DFT results

Within r2SCAN, CaAgZnGa2 in I-4m2 is found to have a shear modulus of 26.4 GPa, a Young's modulus of 70.0 GPa, a Poisson ratio of 0.33, a density of 5.95 g/cm³, a hydrostatic bulk modulus of 66.4 GPa and a universal anisotropy index of 0.23.

Sr4P2IBr in R-3m was studied in r2SCAN+rVV10, where its shear modulus equals 21.7 GPa, its Young's modulus equals 53.6 GPa, its Poisson ratio equals 0.24, its density equals 3.93 g/cm³, its hydrostatic bulk modulus equals 33.6 GPa and its universal anisotropy index equals 0.29.

Within r2SCAN, Mg8RhPd2 in Immm is found to have a shear modulus of 29.8 GPa, a Young's modulus of 78.2 GPa, a Poisson ratio of 0.31, a density of 4.24 g/cm³, a hydrostatic bulk modulus of 69.6 GPa and a universal anisotropy index of 1.1.

Within r2SCAN+U, Na5Ni9O16 in P2/m is found to have a shear modulus of 76 GPa and a Young's modulus of 193 GPa.

Ba5SiO4Br6 (barium bromosilicate) in C2/c was studied in r2SCAN+rVV10, where its shear modulus equals 18.1 GPa, its Young's modulus equals 46.7 GPa, its Poisson ratio equals 0.29, its density equals 4.88 g/cm³, its hydrostatic bulk modulus equals 35.7 GPa and its universal anisotropy index equals 0.34.

Cr2O(PO4) in C2/c was studied in r2SCAN+U, where its shear modulus equals 80.2 GPa, its Young's modulus equals 207 GPa, its Poisson ratio equals 0.29, its density equals 3.99 g/cm³, its hydrostatic bulk modulus equals 158 GPa and its universal anisotropy index equals 0.37.

Within r2SCAN, CaCo4As12 in Im-3 is found to have a shear modulus of 75.9 GPa, a Young's modulus of 187 GPa, a Poisson ratio of 0.23, a density of 6.81 g/cm³, a hydrostatic bulk modulus of 116 GPa and a universal anisotropy index of 0.11.

NH4ZnBP2O8 in P-1 was studied in r2SCAN, where its shear modulus equals 21.4 GPa, its Young's modulus equals 55.4 GPa, its Poisson ratio equals 0.30, its density equals 2.68 g/cm³, its hydrostatic bulk modulus equals 44.1 GPa and its universal anisotropy index equals 2.3. Measurements on it find a density of 2.687 g/cm³ (triclinic, X-ray density).

Ca3CdO4 in Pmmn was studied in r2SCAN, where its shear modulus equals 33 GPa and its Young's modulus equals 88 GPa.

Na3MgHP2O8 in P-1 was studied in r2SCAN, where its shear modulus equals 46.2 GPa, its Young's modulus equals 116 GPa, its Poisson ratio equals 0.26, its density equals 2.92 g/cm³, its hydrostatic bulk modulus equals 78.5 GPa and its universal anisotropy index equals 0.24.

Within r2SCAN+rVV10, Ag2InGaTe4 in I-4 is found to have a shear modulus of 15 GPa and a Young's modulus of 41 GPa.

Sr2MgPt2 in Immm was studied in r2SCAN, where its shear modulus equals 30.0 GPa, its Young's modulus equals 77.7 GPa, its Poisson ratio equals 0.30, its density equals 7.94 g/cm³, its hydrostatic bulk modulus equals 63.1 GPa and its universal anisotropy index equals 0.14.

Within r2SCAN, Y2MoAl3 in R-3m is found to have a shear modulus of 63.2 GPa, a Young's modulus of 156 GPa, a Poisson ratio of 0.23, a density of 4.88 g/cm³, a hydrostatic bulk modulus of 95.6 GPa and a universal anisotropy index of 0.14.

Within r2SCAN, PrFe2Ge2 in I4/mmm is found to have a shear modulus of 52.1 GPa, a Young's modulus of 134 GPa, a Poisson ratio of 0.29, a density of 7.41 g/cm³, a hydrostatic bulk modulus of 104 GPa and a universal anisotropy index of 0.24.

Within r2SCAN+rVV10, G-phase Hf6Co7Al16 is found to have a shear modulus of 102 GPa and a Young's modulus of 249 GPa.

Zn2GaTaN4 in Pmn21 was studied in r2SCAN, where its shear modulus equals 72.4 GPa, its Young's modulus equals 191 GPa, its Poisson ratio equals 0.32, its density equals 7.43 g/cm³, its hydrostatic bulk modulus equals 172 GPa and its universal anisotropy index equals 0.05.

Within r2SCAN, Y3Mg3Ir2Ag in P-62m is found to have a shear modulus of 30.7 GPa, a Young's modulus of 82.3 GPa, a Poisson ratio of 0.34, a density of 7.22 g/cm³, a hydrostatic bulk modulus of 85.7 GPa and a universal anisotropy index of 0.16.

Within r2SCAN, Mn3ScO6 in P-1 is found to have a shear modulus of 73 GPa and a Young's modulus of 192 GPa.

Within r2SCAN, V5NiPt4 in P4/mmm is found to have a shear modulus of 123 GPa, a Young's modulus of 309 GPa, a Poisson ratio of 0.26, a density of 13.2 g/cm³, a hydrostatic bulk modulus of 213 GPa and a universal anisotropy index of 0.94.

TbRh3In2 in P-3m1 was studied in r2SCAN, where its shear modulus equals 45 GPa and its Young's modulus equals 124 GPa.

Mg5Au4Ge in P4/mmm was studied in r2SCAN, where its shear modulus equals 26.3 GPa, its Young's modulus equals 71.4 GPa, its Poisson ratio equals 0.36, its density equals 9.17 g/cm³, its hydrostatic bulk modulus equals 83.1 GPa and its universal anisotropy index equals 2.1.

Nb3Mo in Fm-3m was studied in r2SCAN, where its shear modulus equals 28.2 GPa, its Young's modulus equals 80.7 GPa, its Poisson ratio equals 0.43, its density equals 9.00 g/cm³, its hydrostatic bulk modulus equals 197 GPa and its universal anisotropy index equals 4.3. Experiment gives Nb0.75Mo0.25 (alloy, Im-3m) a bulk modulus of 188.8 GPa (298 K, ultrasonic pulse superposition).

Sb2O(SO4)2 in P41212 was studied in r2SCAN, where its shear modulus equals 16.7 GPa, its Young's modulus equals 39.0 GPa, its Poisson ratio equals 0.17, its density equals 3.90 g/cm³, its hydrostatic bulk modulus equals 16.9 GPa and its universal anisotropy index equals 0.87.

MgP4 (magnesium tetraphosphide) in P41212 was studied in r2SCAN, where its shear modulus equals 41.6 GPa, its Young's modulus equals 102 GPa, its Poisson ratio equals 0.23, its density equals 2.50 g/cm³, its hydrostatic bulk modulus equals 63.1 GPa and its universal anisotropy index equals 0.17. Measurements on MgP4 (CdP4 type, P21/c) find a density of 2.56 g/cm³ (powder, directly measured density).

Ca3Ag3SbP2 in P-62m was studied in r2SCAN, where its shear modulus equals 41.3 GPa, its Young's modulus equals 103 GPa, its Poisson ratio equals 0.25, its density equals 5.39 g/cm³, its hydrostatic bulk modulus equals 67.3 GPa and its universal anisotropy index equals 0.03.

epsilon-Cu3Sn in Pmmn was studied in r2SCAN, where its shear modulus equals 46 GPa and its Young's modulus equals 122 GPa. In experiments on it, the shear modulus is 41.69 GPa (293 K, from Young's modulus and Poisson's ratio measured in compression) and the Young's modulus is 108.3 GPa (293 K, static compression test).

K2CeAlSi4O12 in C2/c was studied in r2SCAN+U, where its shear modulus equals 30.1 GPa, its Young's modulus equals 74.7 GPa, its Poisson ratio equals 0.24, its density equals 2.96 g/cm³, its hydrostatic bulk modulus equals 47.5 GPa and its universal anisotropy index equals 0.16.

Cs2TlIn2 in I4/mmm was studied in r2SCAN+rVV10, where its shear modulus equals 14 GPa and its Young's modulus equals 33 GPa.

Within r2SCAN+rVV10, SbI2Cl in P-1 is found to have a shear modulus of 4 GPa and a Young's modulus of 11 GPa.

LaYAuZn in P4mm was studied in r2SCAN, where its shear modulus equals 28.1 GPa, its Young's modulus equals 74.0 GPa, its Poisson ratio equals 0.32, its density equals 8.25 g/cm³, its hydrostatic bulk modulus equals 67.9 GPa and its universal anisotropy index equals 0.20.

Within r2SCAN, Mg4PtAg3 in P4/mmm is found to have a shear modulus of 34.3 GPa, a Young's modulus of 90.3 GPa, a Poisson ratio of 0.32, a density of 7.39 g/cm³, a hydrostatic bulk modulus of 82.5 GPa and a universal anisotropy index of 2.5.

Sr3PtZn in P21/m was studied in r2SCAN, where its shear modulus equals 11.1 GPa, its Young's modulus equals 28.7 GPa, its Poisson ratio equals 0.30, its density equals 5.08 g/cm³, its hydrostatic bulk modulus equals 23.2 GPa and its universal anisotropy index equals 1.8.